{"compound": "sinoite (disilicon dinitride oxide)", "system": "+3% uniaxial strain along [010], other dimensions held", "method": "DFT (PBE)", "theoretical band gap [eV]": 4.9}
{"compound": "rhombohedral Al4C3", "space_group": "R-3m", "method": "mBJ", "theoretical band gap [eV]": 2.0, "observed": "band gap = 2.3 eV (single crystal, optical absorption)"}
{"compound": "KPt2P", "space_group": "P4/nmm", "method": "DFT (r2SCAN)", "theoretical band gap [eV]": 0.0}
{"compound": "boron trioxide", "space_group": "C2", "method": "r2SCAN+rVV10", "theoretical band gap [eV]": 6.1, "observed": "B2O3 (amorphous): optical gap = 7.2 eV (UV absorption edge)"}
{"compound": "lanthanum sesquisulfide", "space_group": "Pnma", "method": "DD-r2SCANH with spin-orbit coupling", "theoretical band gap [eV]": 2.0, "observed": "La2S3 (phase not stated): band gap = 3.0 eV"}
{"compound": "TiBeB", "space_group": "P-6m2", "method": "DFT (r2SCAN)", "theoretical band gap [eV]": 0.0}
{"compound": "NaSb", "space_group": "P21/c", "method": "DD-r2SCANH with spin-orbit coupling", "theoretical band gap [eV]": 1.1, "observed": "band gap = 0.82 eV"}
{"compound": "MgAgAs-type ScAuSn", "method": "rSCAN", "theoretical band gap [eV]": 0.2}